Experiment gives PrAs (NaCl type, Fm-3m, 8 atoms per cell) a cell volume of 215.7 Å³.
Experiment gives RhCr3 (A15, Pm-3n, Z = 2, annealed at 1200 C) a cell volume of 100.9 Å³.
Experiments find that NdFeSb3 (Pbcm, Z = 8, 298 K, diffraction) has a cell volume of 948.4 Å³.
Experiments find that InCrO3 (Pnma, 20 atoms per cell, 1.5 K, neutron powder diffraction) has a cell volume of 208.5 Å³.
Experiment gives NaAsF6 (R-3, hexagonal axes, Z = 3, powder XRD) a cell volume of 344.7 Å³.
Experiments find that Cs3MgH5 (P4/ncc, 36 atoms per cell, diffraction) has a cell volume of 903.2 Å³.
Experiment gives CsI (CsCl type, Pm-3m, Z = 1, powder, 300 K, X-ray diffraction) a cell volume of 95.26 Å³.
Experiments find that Li3AlP2 (orthorhombic, layered, Cmce, 48 atoms per cell, 300 K, powder XRD) has a cell volume of 788.3 Å³.
Experiments find that UVO5 (Pbcm, 28 atoms per cell, diffraction) has a cell volume of 367.4 Å³.
Experiments find that Fe2P2O7 (P21/c, Z = 4, 298 K, diffraction) has a cell volume of 489 Å³.
Experiments find that Mg3Fe2Si3O12 (Ia-3d, 160 atoms per cell, diffraction) has a cell volume of 1598 Å³.
Experiments find that Ba2Si3O8 (P21/c, Z = 4, diffraction) has a cell volume of 813.5 Å³.
Experiment gives BaRh2 (MgCu2 type, Fd-3m, 24 atoms per cell) a cell volume of 481.2 Å³.
Experiments find that AgFe3(SO4)2(OH)6 (argentojarosite, R-3m, hexagonal axes, 78 atoms per cell) has a cell volume of 775.1 Å³.
Experiments find that ScSiNi (Pnma, Z = 4, diffraction) has a cell volume of 177.7 Å³.
Experiment gives Er3Ga5O12 (garnet, Ia-3d, 160 atoms per cell) a cell volume of 1838 Å³.